When SnSi$_{2}$O$_{6}$ (C222) (-1.2% uniaxial strain along [010]) is calculated with GGA-PBEsol, the computed band gap E$_{g}$ is 3.29 eV.

When In$_{2}$PSb (P3m1) is calculated with GGA-PBEsol, the C33 is 103.3 GPa, the C44 is 19.44 GPa, the Hill-averaged Poisson ratio is 0.304, the Vickers hardness (empirical model) is 3.489 GPa, the isotropic aggregate V$_{P}$ is 3.924 km s⁻¹ and the transverse sound velocity v$_{t}$ of the polycrystalline aggregate is 2.084 km s⁻¹.

When Rb$_{2}$OsO$_{2}$Br$_{4}$ (I4/mmm) is calculated with r2SCAN+rVV10, the average volume per atom is 28.1 A^3/atom.

We ran r²SCAN on KTlTi$_{2}$S$_{4}$ (R$\bar{3}$m) (remark: the magnetic order is undecided) and found that its largest local moment is 0.65 μB, its μ$_{0M}$ is 0.00 T, its magnitude of the spin polarisation P at the Fermi energy is 0.0 % and its E(lowest non-FM order) − E(FM) is -1 meV per magnetic atom.

When CdCrF$_{5}$ (C2/c) is calculated with r2SCAN+U, the maximum spin polarization of the current over all directions is 0.0 %, the max. AM spin splitting is 0.00 eV, the average altermagnetic spin splitting is 0.000 eV and the E(lowest non-altermagnetic order) − E(lowest altermagnetic order) is -0.4 meV per magnetic atom.

When OsVO4 (I41md) is calculated with r²SCAN, the largest local moment is 0.69 μB, the μ$_{0M}$ is 0.00 T and the E(lowest non-FM order) − E(FM) is -12 meV per magnetic atom.

We ran revPBE+D3(BJ) on GeSiC$_{2}$ (P$\bar{4}$m2) (+1% uniaxial strain along [001]) and found that its computed band gap E$_{g}$ is 1.56 eV.

When TlVO2F2 (Ama2) is calculated with HSE, the computed band gap E$_{g}$ is 2.81 eV.

In experiments on KMgF3 (cubic perovskite, Pm-3m) at ambient pressure, the highest zone-centre phonon is 498 cm⁻¹ (highest of three infrared-active f1u modes, infrared absorption). We ran GGA-PBEsol on cubic perovskite KMgF$_{3}$ (at 9 GPa) (remark: without LO-TO splitting) and found that its highest-frequency Γ mode without LO–TO splitting is 585 cm-1.

We ran r²SCAN on orthorhombic LuCrO$_{3}$ and found that its magnetic moment is 0.00 μ_B/atom.

When Ti$_{2}$Si$_{3}$C$_{5}$ (P3m1) (at 2 GPa) is calculated with GLLB-SC (remark: doubtful), the hole effective mass (harmonic mean over directions) is 0.876 m₀.

In the lab, Na4SiO4 (P-1) shows a formation enthalpy of -503.5 kcal/mol, or -2.426 eV/atom (298 K). When Na$_{4}$SiO$_{4}$ (I$\bar{4}$) is calculated with r²SCAN, the heat of formation is -2.13 eV/atom.

When NaBaSb (P6$_{3}$/mmc) is calculated with r2SCAN+rVV10, the heat of formation is -1.03 eV/atom.

We ran r²SCAN on MgMoN2 (P63/mmc) (at 16 GPa) and found that its computed direct band gap is 1.831 eV.

When Bi$_{4}$Ti$_{3}$O$_{12}$ (R3) is calculated with G₀W₀@r2SCAN (with r2SCAN's spin-orbit coupling added), the computed minimum direct band gap (G0W0+SOC) is 4.05 eV and the computed E$_{g}$,dir − E$_{g}$ (G0W0+SOC) is 0.12 eV.

In the lab, AlAs (F-43m) at ambient pressure shows a volume of 22.67 Å³/atom (diffraction). When cubic AlAs (at 1 GPa) is calculated with rVV10, the average volume per atom is 23.6 A^3/atom.

We ran GGA-PBE on KBaBe4As4 (P4/mmm) and found that its magnetic moment is 0.00 μ_B/atom.

We ran r²SCAN on Li$_{2}$CaMgF$_{6}$ (R$\bar{3}$) and found that its magnetic moment is 0.00 μ_B/atom.

We ran GGA-PBEsol on YAl$_{4}$N$_{5}$ (C2/m) and found that its cell length a is 9.861 Å, its unit-cell parameter b is 2.982 Å, its lattice constant c is 7.480 Å, its theoretical density is 4.578 g/cm³, its mean nearest-neighbour (NN) spacing is 2.009 Å and its β (conventional cell) is 118.3 °.

We ran a switching path (energies and Berry phases in r2SCAN+rVV10) on K$_{5}$Ti$_{3}$O$_{6}$F$_{5}$ (P2$_{1}$) and found that its intrinsic coercive electric field E$_{c}$ is 4.7 MV/cm.

We ran MACE-MPA-0 (machine-learned potential) on HgMg$_{3}$S$_{3}$Se (P3m1) and found that its K$_{0}$ is 51 GPa.

We ran r2SCAN+rVV10 on NaAuSe (Cmcm) and found that its static dielectric constant is 17.1.

When La$_{3}$PdAl$_{3}$Ge$_{2}$ (P$\bar{6}$2m) is calculated with r²SCAN, the magnetic moment is 0.00 μ_B/atom.

When TaBe2 (Fd-3m) is calculated with PET-MAD-S 1.6 (machine-learned potential) (remark: without LO-TO splitting), the highest-frequency Γ mode without LO–TO splitting is 616 cm-1.